Computed values

| crystal | space group | case | theory | cell volume per atom [Å³ per atom] | observed |
|---|---|---|---|---|---|
| monoclinic GaAl2PAs2 | Cm | - | PET-OMAD-S (machine-learned potential) | 22.0 | - |
| monoclinic Rb2PtS7 | P21/m | - | r2SCAN+rVV10 | 25.4 | - |
| tetragonal IrCu3Al4 | P4/mmm | - | r2SCAN meta-GGA | 13.1 | - |
| Pb2Cu2F15 | P321 | - | r2SCAN meta-GGA | 13.3 | - |
| orthorhombic NaNbS3 | Pna21 | - | r2SCAN+rVV10 | 20.4 | - |
| tetragonal Cs2SrV4O12 | P4/mmm | - | DFT (PBE) | 19.2 | volume 18.40 Å³/atom (diffraction) |
| Ti3CN | R3m | - | DFT (PBEsol) | 11.3 | - |
| antifluorite K2S | - | +2% axial strain in the [111] direction | DFT (PBE) | 35.1 | unstrained K2S (Fm-3m): volume 33.65 Å³/atom (diffraction) |
| Ag2TlSb | P-6m2 | - | r2SCAN meta-GGA | 24.2 | - |
| tetragonal W3Ti2 | I4/mmm | - | DFT (PBEsol) | 15.8 | - |
| tetragonal Th2Rh | I4/mcm | - | r2SCAN meta-GGA | 25.7 | - |
| CsCl-type CoAl | - | - | DFT (PBEsol) | 11.2 | - |
| cubic ZrFeCo2 | Fm-3m | - | r2SCAN meta-GGA | 14.0 | - |
| orthorhombic Zr3Nb2Ge3B | Cmc21 | - | r2SCAN meta-GGA | 17.4 | - |
| AlCr2SeCl5 | Cm | - | r2SCAN+rVV10 | 23.5 | - |
| hexagonal NbAs | P-6m2 | - | r2SCAN meta-GGA | 17.6 | NbAs (I41md): volume 17.39 Å³/atom (diffraction) |